Computed values

Formula; Space group; System; Method; Remark; Result; expt.
NiIn5; #123; -; DFT (r2SCAN); -; volume 23 Å³/atom; -
NiGeO3; #148; ordering with R-3 symmetry, 62% of pairs unlike; vdW-DF-C09; not the ground state; magnetic moment 0.4 μB/atom; -
Ni9GaSn2; #123; -; DFT (r2SCAN); -; calculated VBM–CBM gap 0.0 eV; -
plumbous oxide (PbO); #72; -; DFT (r2SCAN); -; "volumetric mass density 9.00 g/cc; energy relative to competing phases 12 meV per atom; cohesive energy 4.06 eV atom⁻¹"; PbO (phase not stated): density 9.5 g/cm³ (given as relative density), cohesive energy 662 kJ/mol (heats of formation)
Sc4SnGeC; Cmcm; -; DFT (r2SCAN); -; ρλ along the worst axis 190 ×10⁻¹⁶ Ω m²; -
diyttrium tritelluride (Y2Te3); #12; -; r2SCAN+rVV10; -; "single-crystal elastic constant C44 26.2 GPa; single-crystal elastic constant C55 27.3 GPa; single-crystal elastic constant C66 23.9 GPa; single-crystal elastic constant C15 -7.9 GPa; single-crystal elastic constant C25 6.6 GPa; single-crystal elastic constant C35 -0.4 GPa"; -
BaEu2PtO5; #117; -; DFT (r2SCAN); -; "rms displacement of Ba along c at 298 K 0.098 Å; r.m.s. amplitude of thermal vibration of Ba transverse to the c-axis at T = 298 K 0.087 Å; rms displacement of Eu along c at 298 K 0.072 Å; r.m.s. amplitude of thermal vibration of Eu transverse to the c-axis at T = 298 K 0.071 Å; rms displacement of Pt along c at 298 K 0.055 Å; r.m.s. amplitude of thermal vibration of Pt transverse to the c-axis at T = 298 K 0.065 Å"; -
CaLa2RhO6; #14; -; DFT (r2SCAN); -; "opposite-spin valence band edge below the VBM 0.23 eV; conduction band edge splitting ΔEc between spin channels 2.07 eV"; -
KIrS2; #160; -; DFT (PBEsol); -; electron effective mass m* 0.42 m0; -
omeiite (OsAs2); -; -; DFT (PBE); -; volume 17 Å³/atom; volume 16.66 Å³/atom (298 K, diffraction)
karrooite (magnesium dititanate); #63; (023) slab, outermost layer O, subsurface O and O, from the bulk band edges; DFT (r2SCAN); -; surface electron affinity 4.2 eV; -
YPtGa6; #123; -; DFT (r2SCAN); -; DOS at EF with SOC 0.26 per eV per atom; -
Li2Mg2P3O9N; #198; nitrogen-site vacancy; hybrid DFT (HSE06); further charges may be stable; "ε(+/3+) − Ev 2.46 eV; Ec − ε(+/3+) 5.00 eV; ε(−/+) − Ev 4.78 eV; Ec − ε(−/+) 2.68 eV; ε(3−/−) − Ev 5.94 eV; Ec − ε(3−/−) 1.52 eV"; -
tetragonal tungstia; #129; (111) slab, outermost layer a half-occupied layer of O, subsurface W, from the bulk band edges; DFT (r2SCAN); -; surface electron affinity 7.3 eV; WO3 (P21/c): surface electron affinity 6.4 eV
PbCuNiF6; #163; -; r2SCAN+U; -; "energy above the convex hull 36 meV per atom; volumetric mass density 5.75 g/cc; DFT+SOC formation energy -2.172 eV atom⁻¹"; -
LiWN2; #194; -; rev-vdW-DF2; -; "volumetric mass density 9.46 g/cc; energy relative to competing phases 101 meV per atom; electronic density of states at the Fermi level N(EF) 0.68 per eV per atom"; -
MoCu4; R-3m; -; BEEF-vdW; -; ΔEf 0.2 eV atom⁻¹; -
Cs2SnTeSe2; #12; -; r2SCAN+rVV10; -; "main component Vzz of the EFG tensor at Sn -11.7 ×10²¹ V/m²; quadrupole asymmetry parameter for tin 0.85; main component Vzz of the EFG tensor at Te 60.7 ×10²¹ V/m²; quadrupole asymmetry parameter for tellurium 0.10"; -
W4AlGeC2; #187; -; DFT (PBEsol); -; lowest Γ-point phonon frequency excluding acoustic modes (imaginary reported as negative) 52.20 cm⁻¹; -
tetragonal scheelite BiVO4; I41/a; Ni substituting for V, 1 in 4; DFT (r2SCAN); -; "a-axis lattice constant 5.102 Å; unit-cell parameter c 11.54 Å; average distance from the dopant site to its 4 nearest neighbors 1.758 Å; change in average atomic volume -1.472 %"; -
La3Ni2Pd2Si4; #71; -; DFT (r2SCAN); -; "single-crystal elastic constant C44 54.4 GPa; single-crystal elastic constant C55 35.6 GPa; single-crystal elastic constant C66 42.2 GPa"; -
PbZrO3/KTaO3 heterojunction on a (001) Sr0.5Pb0.5Hf0.5Sn0.5O3 substrate; -; -; a dielectric-dependent hybrid with spin–orbit coupling; this method failed a lab check: barrier for electrons; conduction band lineup (second layer measured from the first layer) -0.689 eV; -
La2SbO; #129; -; r2SCAN+rVV10; -; "rigidity modulus 36.9 GPa; elastic modulus (E) 95.6 GPa; Poisson's ratio ν 0.30; volumetric mass density 6.72 g/cc; bulk modulus of elasticity 77.8 GPa; universal elastic anisotropy index 1.3"; -
Cs3US4; #65; -; r2SCAN+rVV10; -; "electron effective mass for density of states calculations 15 m0; effective density of states for electrons at room temperature 1.4e+21 per cm³; gap to the next-higher conduction band in the same spin channel 0.00 eV; valence-band density-of-states effective mass 24 m0; NV (300 K) 3e+21 per cm³; energy offset ΔE to the next same-spin valence band 0.11 eV"; -